Calculated properties

We ran DFT (r2SCAN) on the CuBSeS (110) surface [I212121] (terminated by S over CuB, from the bulk band edges) and found that its CBM depth below vacuum is 3.4 eV. When cubic LuMg(100) deposited on hexagonal AlN(10-10), coincidence cell 2 is calculated with r²SCAN+rVV10 (remark: this method failed a lab check: work of separation), the separation work is 2.52 J/m2. When Sr2CaB2O6 [C2/m] is calculated with an estimate of Ce³⁺'s light (PBEsol ΔSCF and a learned potential's force constants), the estimated Stokes shift for trivalent cerium is 0.49 eV and the est. emission FWHM per band (Ce³⁺ doublet, 300 K) is 304 meV. We ran PBEsol+DMFT on Fe substituting for Zn in wurtzite ZnSe [P63mc] (25% Fe) and found that its largest persistent d-electron local moment in the paramagnet is 3.817 Bohr magnetons and its largest instantaneous d-shell magnetic moment is 3.845 Bohr magnetons. We ran hybrid DFT (HSE06) on the Ga2ZnTeS3 (001) surface [P1] (terminated by half a plane of Ga over 2 S, from the bulk band edges) and found that its surface IP is 6.9 eV. When glassy HfAlSiOxNy (Hf:Al:Si = 90:5:5, O:N = 50:50) is calculated with r²SCAN+rVV10 (remark: a learned potential made the glass), the minimum thermal conductivity κ_min at room temperature from the Cahill model is 0.93 W/m·K, the Cahill-Pohl minimum thermal conductivity at high temperature is 1.0 W/m·K, the longitudinal acoustic (LA) sound velocity vLA is 4.96 km/s and the shear wave speed is 2.56 km/s. We ran DFT (r2SCAN) on GaPdSr [Pbcm] and found that its width of the hyperbolic region is 0.00 eV and its mean ε2 over 800–2500 nm (interband only, no Drude term) is 35. We ran r²SCAN+rVV10 on VAgP2Se6 [P1] and found that its cell volume per atom is 23 Å3/atom. When VAgP2Se6 (C2) is measured, the volume is 23.35 Å³/atom (diffraction). When IrWNb6 [Amm2] is calculated with DFT (r2SCAN), the Im ε_inter at ħω = 0.5 eV is 108, the Im ε_inter at ħω = 0.75 eV is 83, the Im ε_inter at ħω = 1 eV is 70, the Im ε_inter at ħω = 1.25 eV is 52, the Im ε_inter at ħω = 1.5 eV is 40 and the Im ε_inter at ħω = 2 eV is 28. When AgMgSc [P-62m] is calculated with DFT (r2SCAN), the Im ε_inter at ħω = 0.5 eV is 76, the Im ε_inter at ħω = 0.75 eV is 41, the Im ε_inter at ħω = 1 eV is 28, the Im ε_inter at ħω = 1.25 eV is 30, the Im ε_inter at ħω = 1.5 eV is 23 and the Im ε_inter at ħω = 2 eV is 12. When Co7Ge [Pmm2] is calculated with DFT (r2SCAN) (remark: metallic, and in good metals electrons carry most of the heat), the Pugh's ductility index (B/G) is 2.46, the longitudinal sound velocity vL is 5.89 km/s, the shear wave velocity is 3.02 km/s, the average acoustic velocity is 3.39 km/s, the Debye temperature is 453 K and the κL,min is 1.3 W/m·K. We ran DFT (r2SCAN) on TiPdCd [P4/nmm] and found that its nearest-neighbour Ti–Pd distance is 2.66 Å and its nearest-neighbour Pd–Cd distance is 2.88 Å.